DFT results

Crystal; Space group; System; Theory; Result; experimental value
BaIrPdGe2; I-4m2, #119; -; DFT-r2SCAN; "minimum iridium–germanium bond distance d_min 2.47 Å; minimum palladium–germanium bond distance d_min 2.47 Å; minimum barium–germanium bond distance d_min 3.48 Å"; -
In2Se2S; I41md; interstitial S, in the growth that favours it most; r2SCAN+rVV10 with HSE06 band edges; formation energy with the Fermi level at midgap 0.51 eV; -
SiO2; P1, #1; -; DFT-HSE06; V/N 17 Å3/atom; volume = 14.74 Å³/atom (diffraction)
Mg4TeSe2S; P-4m2, #115; -; a hybrid's calculation of manganese's light (HSE06 ΔSCF on r2SCAN+U's structure, scaled to measurement); Mn²⁺ emission energy 2.183 eV; -